{"formula": "hexagonal TaN", "sg": "P63/mmc, #194", "xc": "DFT (PBEsol)", "elastic Debye temperature [K]": 579.6}
{"formula": "monoclinic HfGe4SiN8", "sg": "C2/m, #12", "case": "-1.5% uniaxial deformation along [001]", "xc": "DFT (PBEsol)", "calculated smallest direct gap [eV]": 0.932}
{"formula": "tetragonal Th2MnSi2", "sg": "P4/mbm, #127", "xc": "DFT (r2SCAN)", "density [g/cm³]": 8.48, "energy above competing phases [meV/atom]": 90, "cohesive energy [eV/atom]": 5.46, "states at Fermi level [per eV per atom]": 0.53}
{"formula": "Y3CuAu2", "sg": "P-3m1", "xc": "DFT (PBEsol)", "density of states within about 0.4 eV of the Fermi level [states/eV per atom]": 0.686, "shear modulus (Hill average) [GPa]": 35.14, "Young's modulus (Hill average) [GPa]": 93.30, "highest zone-centre vibration of the computed cell [cm⁻¹]": 148.6, "energy of mixing from YCu and YAu in the Pm-3m structure [meV/atom]": 0.019, "Poisson's ratio (Hill average)": 0.328}
{"formula": "SrMg2Sb2", "sg": "P-3m1", "case": "on the lattice of CaMg2Sb2", "xc": "DFT (PBEsol)", "mean distance to the nearest neighbour [Å]": 2.912, "mean distance from the Sr site to its 6 nearest neighbours [Å]": 3.265}
{"formula": "RuVO4", "sg": "Cmmm", "xc": "DFT (r2SCAN)", "density [g/cm³]": 5.90, "energy above competing phases [meV/atom]": 34, "cohesive energy [eV/atom]": 5.60, "states at Fermi level [per eV per atom]": 0.45}
{"formula": "rock salt NaBr", "sg": "Fm-3m, #225", "case": "-1% uniaxial deformation along [001]", "xc": "r2SCAN+D3(BJ)", "volume [Å³ per atom]": 25.4, "lab value": "unstrained NaBr (Fm-3m): volume = 26.65 Å³/atom (305 K, diffraction)"}
{"formula": "hexagonal PtAg", "sg": "P63/mmc, #194", "xc": "DFT (r2SCAN)", "density [g/cm³]": 15.68, "energy above competing phases [meV/atom]": 7, "cohesive energy [eV/atom]": 4.35, "states at Fermi level [per eV per atom]": 0.39}
{"formula": "rhombohedral NaCr2O3", "sg": "R-3m, #166", "xc": "DFT (r2SCAN)", "largest atomic moment [μB]": 2.88, "magnetisation [T]": 0.00, "size of the spin polarisation at Fermi level [%]": 0.0, "lead of parallel spins over the best other order [meV per magnetic atom]": -107}
{"formula": "V2SnC MAX phase", "sg": "P63/mmc", "xc": "DFT (r2SCAN)", "calculated band gap [eV]": 0.00}
{"formula": "tetragonal LaCdPO", "sg": "P4/nmm, #129", "xc": "DFT (r2SCAN)", "density [g/cm³]": 6.21, "energy above competing phases [meV/atom]": 8, "cohesive energy [eV/atom]": 4.79}
{"formula": "fcc Ir", "sg": "Fm-3m", "xc": "DFT (PBE)", "volume [Å³ per atom]": 14.5, "lab value": "volume = 14.15 Å³/atom (diffraction)"}
{"formula": "tetragonal Pd2CuIn", "sg": "I4/mmm, #139", "xc": "DFT (PBEsol)", "density [g/cm³]": 10.87, "states at Fermi level [per eV per atom]": 0.25}
{"formula": "monoclinic HgInTeCl3", "sg": "P21/m, #11", "xc": "optB86b-vdW", "density [g/cm³]": 5.31, "energy above competing phases [meV/atom]": 7}
{"formula": "orthorhombic ordered Ba0.5Ca0.5NbO3", "sg": "Amm2, #38", "xc": "MACE-MPA-0 (machine-learned potential)", "energy of formation [eV per atom]": -2.87}
{"formula": "Cu2CdI4", "sg": "I-42m", "xc": "hybrid DFT (HSE06)", "calculated band gap [eV]": 2.64}
{"formula": "orthorhombic InS", "sg": "Pnnm, #58", "xc": "r2SCAN, at 300 K with vibrations", "volume at 300 K with vibrations by r2SCAN [Å³ per atom]": 25.03, "lab value": "volume = 23.29 Å³/atom (diffraction)"}
{"formula": "Ba-I", "xc": "DFT (r2SCAN)", "density [g/cm³]": 3.51, "lab value": "density = 3.6 g/cm³ (298 K, from structural data)"}
{"formula": "hexagonal LiZnSb", "sg": "P63mc", "case": "element: Sb", "xc": "PBEsol, harmonic", "lowest optical phonon at Γ (negative if imaginary) by PBEsol [cm⁻¹]": 62, "highest phonon at Γ without the LO shift by PBEsol [cm⁻¹]": 262, "lowest phonon among the waves that double the cell (negative if imaginary) by PBEsol [cm⁻¹]": 20, "most imaginary phonon (negative, or 0 if there is none) by PBEsol [cm⁻¹]": 0, "top of the phonon spectrum by PBEsol [cm⁻¹]": 282, "mean phonon frequency by PBEsol [cm⁻¹]": 154}
{"formula": "zinc-blende InP", "sg": "F-43m", "xc": "HSE06@PBE", "calculated band gap [eV]": 1.32, "lab value": "band gap = 1.34 eV (zincblende, 300 K, direct)"}
{"formula": "tetragonal SrBeI4", "sg": "P4/nbm, #125", "xc": "r2SCAN+rVV10", "volume [Å³ per atom]": 36.8}
{"formula": "orthorhombic CsScO2", "sg": "Pna21, #33", "xc": "r2SCAN+rVV10", "net moment [μB per atom]": 0.00}
{"formula": "rhombohedral AgCoF3", "sg": "R-3c, #167", "xc": "r2SCAN+U", "largest atomic moment [μB]": 2.64, "magnetisation [T]": 0.00, "lead of parallel spins over the best other order [meV per magnetic atom]": -33.7}
{"formula": "wurtzite GaN", "case": "-2.25% (0001) biaxial strain", "xc": "PET-MAD-S 1.6 (machine-learned potential)", "volume [Å³ per atom]": 11.0, "lab value": "unstrained GaN (P63mc): volume = 11.52 Å³/atom (diffraction)"}